| Crystal | Symmetry | Case | experiment | Method | Remark | Result |
|---|---|---|---|---|---|---|
| TiSiC2 | P-4m2 | neutral Si vacancy, 32-atom cell | - | DFT (r2SCAN) | doubtful: the moment doesn't fit the electron count, so bands are partly filled on this k-mesh | net spin moment of the cell 2.667 μB; largest spin moment on one atom 0.314 μB |
| Bi2Ge3O9 | P63/m | - | - | DFT (r2SCAN) | - | electron density of states mass 0.90 m_e; effective density of conduction states at 300 K 2.2e+19 per cm³; distance to the next conduction band 0.65 eV; hole mass 1.7 m_e; hole density of states mass 1.7 m_e; effective density of valence states at 300 K 5.3e+19 per cm³ |
| Si2Sb2TeSe5 | P1 | - | - | GLLB-SC | - | theoretical band gap 1.19 eV |
| CsRhF4 | P-1 | - | - | DFT (r2SCAN) | - | energy above hull 0.0 meV/atom; cohesive energy 3.88 eV/atom; density 4.71 g/cm³ |
| Cs2U2O7 | C2/m | +2.25% biaxial strain in the (001) plane, other dimensions held | - | DFT (r2SCAN) | - | static dielectric constant 16.5 |
| hexagonal B2Mg | - | - | volume = 9.68 Å³/atom (diffraction) | DFT (r2SCAN) | - | volume 9.5 Å³ per atom |
| Mn2V | No. 139 | double counting: fixed, bands: pbesol, kelvin: 600 | - | PBEsol+DMFT at 600 K with a fixed double counting, paramagnetic | - | paramagnet's gap by DMFT 0.0 eV; mass enhancement by DMFT 1.45; electronic heat capacity coefficient γ by DMFT, per formula unit 12.4 mJ/(mol K²); paramagnet's largest lasting local moment along one axis by DMFT 0.41 μB; largest instantaneous local moment along one axis by DMFT 1.99 μB |
| SbSnY2 | No. 63 | - | - | r2SCAN+rVV10 | - | absorption of a small sphere in water (400 to 700 nm) 12 μm²/μm³; absorption of a small sphere in water (700 to 1350 nm) 5.9 μm²/μm³ |
| Ba2Bi2S5 | No. 12 | - | - | HSE06 + spin-orbit coupling | - | undoped Seebeck coefficient with scattering by density of states (600 K) -195 μV/K; undoped Seebeck coefficient with scattering by density of states (900 K) -80 μV/K |
| Al2FeLiO6 | No. 12 | Fe-site Mn, 1 in 5 | - | DFT (PBEsol) | not the ground state; doubtful: two programs disagree under PBEsol | substitution energy -0.80 eV |
| Br2FrRb | No. 166 | - | - | r2SCAN+rVV10 | - | electron mass (in the ab plane) 0.36 m_e; electron mass (along c) 0.37 m_e |
| O9Ta3Y | No. 11 | - | - | MS2 | - | theoretical least direct gap 3.81 eV |
| BaAlAs2 | Immm | - | - | r2SCAN+rVV10 | - | field gradient Vzz (Ba) 9.65 ×10²¹ V/m²; field gradient's asymmetry (Ba) 0.27; quadrupole coupling size (Ba) 55.1 MHz; highest NQR line (Ba) 27.9 MHz; field gradient Vzz (Al) 1.62 ×10²¹ V/m²; field gradient's asymmetry (Al) 0.85 |
| C2CoLiO6 | No. 148 | - | - | r2SCAN+U | - | hole mass (in the ab plane) 2.9 m_e; hole mass (along c) 3.5 m_e |
| Ba3Hf2TiO9 | P-3m1 | at 300 K | - | DFT (r2SCAN) | - | lattice thermal conductivity 6.0 W/(m K); isotopically pure lattice thermal conductivity 6.0 W/(m K); lattice thermal conductivity in 100 nm grains 4.4 W/(m K); lattice thermal diffusivity 2.4 mm²/s; isochoric heat capacity 2.46 MJ/(m³ K); heat capacity weighted anharmonic linewidth percent of frequency 2.2 |
| Ga3SbTi2V10 | No. 47 | - | - | DFT (r2SCAN) | - | formation energy -0.26 eV per atom |